At the DFT-r2SCAN level, Ta4FeGe3 (I4/mcm) shows an energy above the ground-state hull of 41 meV per atom, an atomisation energy per atom of 6.33 eV/atom, a N(E_F) of 0.42 per eV per atom, a bare Sommerfeld coefficient of 7.84 mJ/(mol K²), a ρ of 13.18 g/cm^3 and a ΔE_f with SOC of -0.321 eV/atom.
At the DFT-r2SCAN level, Sc6Rh2Zn (Immm) shows an energy above the ground-state hull of 34 meV per atom, an atomisation energy per atom of 4.61 eV/atom, a N(E_F) of 0.97 per eV per atom, a bare Sommerfeld coefficient of 20.61 mJ/(mol K²) and a ρ of 4.89 g/cm^3.
At the DFT-r2SCAN level, Ca3CuAl3 (C2/m) shows an energy above the ground-state hull of 52 meV per atom, an atomisation energy per atom of 3.23 eV/atom, a N(E_F) of 0.64 per eV per atom, a bare Sommerfeld coefficient of 10.57 mJ/(mol K²) and a ρ of 2.55 g/cm^3.
When BaOsO3 (Pm-3m) is measured, the Sommerfeld coefficient is 16.8 mJ/(mol K²) (from the heat capacity, on a polycrystal). At the DFT-r2SCAN level, BaOsO3 (Pm-3m) shows an energy above the ground-state hull of 96 meV per atom, an atomisation energy per atom of 5.64 eV/atom, a N(E_F) of 0.20 per eV per atom, a bare Sommerfeld coefficient of 2.40 mJ/(mol K²), a ρ of 9.55 g/cm^3 and a ΔE_f with SOC of -1.917 eV/atom.
According to DFT-r2SCAN, Sc2WC3 (Pbam) has an energy above the ground-state hull of 92 meV per atom, an atomisation energy per atom of 6.94 eV/atom, a N(E_F) of 0.34 per eV per atom, a bare Sommerfeld coefficient of 4.86 mJ/(mol K²), a ρ of 7.16 g/cm^3 and a ΔE_f with SOC of -0.456 eV/atom.
At the r2SCAN+U level, Cs2Co3CrF12 (R-3m) shows an energy above the ground-state hull of 3 meV per atom, a N(E_F) of 0.15 per eV per atom, a bare Sommerfeld coefficient of 6.5 mJ/(mol K²) and a ρ of 4.29 g/cm^3.
According to DFT-r2SCAN, Y3Mg3Co (Fd-3m) has an energy above the ground-state hull of 43 meV per atom, an atomisation energy per atom of 3.25 eV/atom, a N(E_F) of 0.81 per eV per atom, a bare Sommerfeld coefficient of 13.37 mJ/(mol K²) and a ρ of 3.72 g/cm^3.
At the DFT-r2SCAN level, HfRh5In4 (P4/mmm) shows an energy above the ground-state hull of 33 meV per atom, an atomisation energy per atom of 4.95 eV/atom, a N(E_F) of 0.50 per eV per atom, a bare Sommerfeld coefficient of 11.7 mJ/(mol K²), a ρ of 11.51 g/cm^3 and a ΔE_f with SOC of -0.637 eV/atom.
According to DFT-r2SCAN, Y4P3Se (I4/mmm) has an energy above the ground-state hull of 9 meV per atom, an atomisation energy per atom of 5.62 eV/atom, a N(E_F) of 0.20 per eV per atom, a bare Sommerfeld coefficient of 3.84 mJ/(mol K²) and a ρ of 4.74 g/cm^3.
At the r2SCAN+rVV10 level, CaPu3Br8 (R-3m) shows an energy above the ground-state hull of 44 meV per atom, an atomisation energy per atom of 3.99 eV/atom, a N(E_F) of 0.18 per eV per atom, a bare Sommerfeld coefficient of 5.0 mJ/(mol K²), a ρ of 5.82 g/cm^3 and a ΔE_f with SOC of -1.812 eV/atom.
According to r2SCAN+rVV10, Cu3TiTe4 (P-43m) has an energy above the ground-state hull of 10 meV per atom, an atomisation energy per atom of 3.79 eV/atom, a N(E_F) of 0.86 per eV per atom, a bare Sommerfeld coefficient of 16.16 mJ/(mol K²), a ρ of 6.18 g/cm^3 and a ΔE_f with SOC of -0.367 eV/atom.
At the DFT-r2SCAN level, Y3FeSi3 (C2/m) shows an energy above the ground-state hull of 18 meV per atom, an atomisation energy per atom of 5.19 eV/atom, a N(E_F) of 0.49 per eV per atom, a bare Sommerfeld coefficient of 8.12 mJ/(mol K²) and a ρ of 4.80 g/cm^3.